Calculated properties

| Formula | Space group | System | Theory | Remark | Result | experiment |
|---|---|---|---|---|---|---|
| NWZr | Imma | lattice parameters set to TiWN values | DFT-LDA | - | density of states within about 0.2 eV of the Fermi level 0.366 states/eV per atom | - |
| Ba4Rh2In3 | C2/m | - | r2SCAN meta-GGA | - | magnetisation 0.023 T; spin polarisation at Fermi level 18 % | - |
| Gd5O12Y3 | I2_12_12_1 | T/K = 600 | r2SCAN meta-GGA | - | lattice thermal conductivity within one 100 nm grain (a) 3.1 W/(m K); lattice thermal conductivity within one 100 nm grain (b) 3.2 W/(m K); lattice thermal conductivity within one 100 nm grain (c) 3.0 W/(m K) | - |
| α-tin monoselenide | Pnma | electron transport | HSE06 with spin–orbit coupling | - | highest power factor over relaxation time (with a coefficient of at least 100 microvolt per K, 300 K) 4.4 ×10¹⁰ W/(m K² s) | - |
| Li3MnN3Sr | R-3 | - | r2SCAN meta-GGA | - | shear modulus 64.7 GPa; Young's modulus 155 GPa; Poisson ratio 0.20; density 3.67 g/cm³; hydrostatic bulk modulus 86.4 GPa; universal anisotropy index 0.02 | - |
| B2Mn3 | P4/mbm | - | r2SCAN meta-GGA | - | field gradient Vzz (B) -0.23 ×10²¹ V/m²; field gradient's asymmetry (B) 0.25; quadrupole coupling size (B) 0.226 MHz; highest NQR line (B) 0.114 MHz | - |
| AlCuF5 | Immm | - | r2SCAN meta-GGA | - | formation energy -2.9 eV per atom | - |
| B2C4Y | Cmmm | spin-orbit: if heavy | r2SCAN meta-GGA | - | resistivity at 300 K of a square wire 8 nm wide in r2SCAN, with any correction for spin-orbit coupling 38.8 μΩ cm | - |
| Hf3Zr | P6_3/mmc | - | r2SCAN meta-GGA | - | states at the Fermi level per eV per atom of its element (Hf 5d) 0.56; states at the Fermi level per eV per atom of its element (Zr 4d) 0.56 | - |
| Ni3Si | P63/mmc | - | r2SCAN meta-GGA | - | bulk modulus 240 GPa | - |
| Bi4NbTi4 | I4/m | - | r2SCAN meta-GGA | - | resistivity times mean free path along worst axis 35.0 ×10⁻¹⁶ Ω m²; spin polarisation of current 7 % | - |
| Al0.9Ho0.1O0.91N0.39/GaN stack | - | - | dielectric-dependent PBE0 | a learned potential made the glass; 4f levels left out | theoretical insulator gap 5.43 eV | - |
| Ga9InZn2 | P6/mmm | - | r2SCAN meta-GGA | - | formation energy 0.1 eV per atom | - |
| AlHf5Zn4 | P4/mmm | - | r2SCAN meta-GGA | doubtful | density of states within about 0.2 eV of the Fermi level 0.363 states/eV per atom | - |
| TlCrBrCl2 | P4/mmm | - | r2SCAN+U+rVV10 | - | resistivity times mean free path along worst axis 55.4 ×10⁻¹⁶ Ω m²; spin polarisation of current 100 % | - |
| C16H20CoO10 | P-1 | - | r2SCAN+rVV10 | - | volume 8 Å³ per atom | volume = 9.00 Å³/atom (293 K, diffraction) |
| Al2Pt9W | P4/mmm | - | r2SCAN meta-GGA | - | interband ε2 (3 eV) 22; interband ε2 (5 eV) 6.9 | - |
| potassium phosphate tribasic | Pnma | - | r2SCAN meta-GGA | - | mean electron effective mass 0.57 electron masses | - |
| In2MgSc2 | P4/mbm | - | r2SCAN meta-GGA | - | states at the Fermi level per eV per atom of its element (Sc 3d) 1.06; states at the Fermi level per eV per atom of its element (In 5s) 0.019; states at the Fermi level per eV per atom of its element (In 5p) 0.38 | - |
| BiMnO6Sb | P4_2nm | - | r2SCAN+U | - | resistivity times mean free path along worst axis 164 ×10⁻¹⁶ Ω m² | - |
| AlSb3Sr3 | Cmce | - | r2SCAN+rVV10 | - | electron density of states mass 0.48 m_e; effective density of conduction states at 300 K 8.3e+18 per cm³; distance to the next conduction band 0.25 eV; hole mass 0.70 m_e; hole density of states mass 0.88 m_e; effective density of valence states at 300 K 2.1e+19 per cm³ | - |
| N6Ta3Y | P2_1/m | P_N (site 1 of 6), dopant: P, 2.78% | RS-DDH+SOC | - | theoretical widest gap near the Fermi level 0.980 eV; theoretical gap between filled and empty levels 0.980 eV | - |
| aluminum tantalate | C2/m | V_O, Wyck. 4i, x/a = 0.14, y/b = 0, z/c = 0.03 | HSE06 hybrid DFT | further charges may be stable | transition level above valence band (+2/+1) 4.03 eV; transition level below conduction band (+2/+1) 1.71 eV; transition level above valence band (+1/0) 4.20 eV; transition level below conduction band (+1/0) 1.54 eV; transition level above valence band (0/-1) 5.11 eV; transition level below conduction band (0/-1) 0.63 eV | - |
| P4S12V3 | C2 | - | r2SCAN+rVV10 | - | mean Bader charge (V) 1.43 e; mean Bader charge (P) 1.19 e; mean Bader charge (S) -0.76 e | - |
| MoTi5Zn4 | P4/mmm | - | r2SCAN meta-GGA | - | log moment slope with log volume 3.13; hydrostatic bulk modulus 123 GPa | - |
| C10H11ClN2O2S | P-1 | - | r2SCAN+rVV10 | - | mean electron effective mass 12.00 electron masses | - |
| Al8Au4SiY | I4/mmm | - | r2SCAN meta-GGA | - | resistivity times mean free path along worst axis 30.3 ×10⁻¹⁶ Ω m² | - |
| orthorhombic Nb2C(201)/cubic TaN(100) interface | - | - | r2SCAN+rVV10 | - | work of separation 4.22 J/m²; shortest distance across 2.14 Å; contact potential 0.885 eV | - |
| BaCu2O4 | I4_1/a | (001) facet | r2SCAN+rVV10 | - | surface ionization energy 4.9 eV | - |
| Ag5O4PSe | P4/nmm | - | HSE06 hybrid DFT | - | theoretical least direct gap 1.71 eV; theoretical band gap with spin-orbit coupling 1.34 eV | - |
| Al3Y5 | I4/mcm | - | r2SCAN meta-GGA | - | states at the Fermi level per eV per atom of its element (Y 4d) 0.83; states at the Fermi level per eV per atom of its element (Al 3p) 0.31 | - |
| Au5Ba12Rh | C2/m | - | r2SCAN+rVV10 | - | resistivity times mean free path along worst axis 63.6 ×10⁻¹⁶ Ω m² | - |